compound & symmetry & system & method & remark & V/N [Å³ per atom] & measured \\
\hline
Cu3 Ga1 S4 & I-42m, #121 & - & MS-B86bl & - & 18.2 & - \\
Ba2 Cl1 Cs1 S4 Sn1 & P2$_{1}$/c, #14 & - & PBE0 & - & 31.5 & volume 30.44 Å³/atom (153 K, diffraction) \\
1T-TiSe2 & P-3m1 & - & optB86b-vdW & - & 21.5 & volume 21.80 Å³/atom (diffraction) \\
1T-NbS$_{2}$ & - & - & optPBE-vdW & - & 20.1 & - \\
B2 S1 Sb1 Zr4 & P-6m2, #187 & - & TM & - & 17.4 & - \\
Ge4 Pd1 Pt3 Zr4 & P-43m, #215 & - & OFR2 & - & 19.2 & - \\
B4 C1 Dy2 & Immm, #71 & - & r²SCAN & - & 11.6 & - \\
InGa2Al3As6 & P3m1 & -1.6% uniaxial strain along [11-20] & MACE-MPA-0+D3(BJ) (machine-learned potential) & - & 23.6 & - \\
Cs1 I3 In1 Na1 & P2$_{1}$/m, #11 & - & r2SCAN+rVV10 & - & 42.9 & - \\
ε-TeI$_{4}$ & - & - & GGA-PBEsol & - & 41.1 & - \\
Au1 Rh1 Zn1 Zr1 & I-4m2, #119 & - & r²SCAN & - & 16.3 & - \\
BaB2HfO6 & R-3 & +1% uniaxial strain along [11-20] & r²SCAN & - & 13.0 & unstrained BaB2HfO6 (R3c): volume 13.00 Å³/atom (295 K, diffraction) \\
Pb1 Ti5 & Cmmm, #65 & - & GGA-PBEsol & - & 17.6 & - \\
Ba1 Ge2 Mg2 Zn2 & R-3m, #166 & - & r²SCAN & - & 21.8 & - \\
K1 Na1 Pd3 Pt1 Se6 & P3m1, #156 & - & r2SCAN+rVV10 & - & 23.8 & - \\
Pu3 Sn1 & P4mm, #99 & (100)-plane biaxial strain: +1% & r²SCAN & - & 26.6 & - \\
Cl10 Gd6 Ir1 & P-1, #2 & - & r2SCAN+rVV10 & - & 28.1 & - \\
Sc6FeSe2 & P-62m & - & GGA-PBEsol & - & 18.8 & - \\
(NO2)2Zr4(NO3)(PO4)2(OH)F10 & P1 & - & r²SCAN & - & 17.3 & - \\
C$_{10}$H$_{18}$CdN$_{4}$O$_{8}$ & C2/m, #12 & - & r2SCAN+rVV10 & - & 8.8 & - \\
SrAg2PbS4 & I-42m & - & HSE & - & 23.8 & - \\
Ca1 F6 Sn2 & P-1, #2 & - & r2SCAN+rVV10 & - & 16.0 & volume 16.73 Å³/atom (diffraction) \\
Se2 Tb2 Te1 & Immm, #71 & - & r2SCAN+rVV10 & - & 31.8 & - \\
Cr1 N4 Ru1 Ti2 & P-6m2, #187 & - & r2SCAN-L & - & 9.4 & - \\
Y5ON4 & I4/m & - & r²SCAN & - & 14.4 & - \\
Mg3 O12 Si4 & Cc, #9 & - & r2SCAN+rVV10 & - & 12.0 & - \\
Ca2 Mg1 Np1 O6 & P2$_{1}$/c, #14 & - & r2SCAN+U & - & 12.7 & - \\
P4 Sr3 & Fdd2, #43 & - & r2SCAN+rVV10 & - & 25.7 & volume 25.90 Å³/atom (diffraction) \\
NiGe2SeTe2 & I4/mmm & - & GGA-PBEsol & not the ground state; doubtful & 21.7 & - \\
Ba1 F6 Si1 & R-3m, #166 & - & r²SCAN & - & 13.3 & volume 13.08 Å³/atom (diffraction) \\
Hg1 Pt1 Zn1 & I4mm, #107 & - & r2SCAN+rVV10 & - & 16.6 & - \\
Ag4 Cu1 Pd1 & C2/m, #12 & - & GGA-PBEsol & - & 15.4 & - \\